formula	space group	system	experimental value	method	mean atomic volume [A^3/atom]
monoclinic Cu₂Y₂O₅	C2/m	-	Cu2Y2O5 (Pna21): volume 13.14 Å³/atom (diffraction)	r²SCAN	12.1
rhombohedral GaIn₆P₂Sb₅	R3m	at 1.5 GPa	-	PET-OMat-S (machine-learned potential)	31.7
cubic AgGdFr₂Cl₆	Fm3̄m	-	-	r²SCAN+rVV10	30.8
Mg2Sc6N	Fm-3m	-	-	PET-OMAD-S (machine-learned potential)	20.6
cubic IrPd₇	Fm3̄m	-	-	GGA-PBEsol	14.4
monoclinic SnCu₅	P2/m	-	-	HSE	13.6
rhombohedral HfMg₂GeO₆	R3	-	-	HSE	10.5
Pt2Sn	Pnma	-	-	r²SCAN	17.4